- Ti4AlN3 (P63/mmc, Z = 2): unit-cell volume (measured) 180.9 Å³
- SrHg (CsCl type, Pm-3m, 2 atoms per cell): unit-cell volume (measured) 60.7 Å³
- Mn5Ge3 (D8_8 type, P63/mcm, Z = 2, 298 K, powder XRD): unit-cell volume (measured) 226.6 Å³
- C9H3FMn2O6 (C2/c, 84 atoms per cell, 150 K, diffraction): unit-cell volume (measured) 971.9 Å³
- KEuGe2O6 (C2/c, 120 atoms per cell, 293 K, diffraction): unit-cell volume (measured) 1773 Å³
- K2SO4 (Pnma, 28 atoms per cell, diffraction): unit-cell volume (measured) 433.9 Å³
- LaNiSb3 (Pbcm, Z = 8, 298 K, diffraction): unit-cell volume (measured) 975.2 Å³
- SmBi2IO4 (P4/mmm, 8 atoms per cell, diffraction): unit-cell volume (measured) 148.8 Å³
- C6H4O4N3Br (P21/c, Z = 4, 173 K, diffraction): unit-cell volume (measured) 832 Å³
- CeSiI (trigonal layered, P-3m1, 6 atoms per cell, 20 K, powder neutron diffraction): unit-cell volume (measured) 175.5 Å³
- PrZn (Pm-3m, Z = 1, diffraction): unit-cell volume (measured) 49.43 Å³
- CdNi3N (Pm-3m, Z = 1, diffraction): unit-cell volume (measured) 56.99 Å³
- Co2ZrAl (L21 Heusler, Fm-3m, 16 atoms per cell, polycrystal, X-ray Debye-Scherrer): unit-cell volume (measured) 225 Å³
- Ho2Be2SiO7 (P-421m, 24 atoms per cell, diffraction): unit-cell volume (measured) 252.5 Å³
- AlF3 (P4/nmm, Z = 16, diffraction): unit-cell volume (measured) 744.1 Å³
- Pb (cubic, Fm-3m, 4 atoms per cell, 298 K, asymmetric X-ray film method): unit-cell volume (measured) 121.3 Å³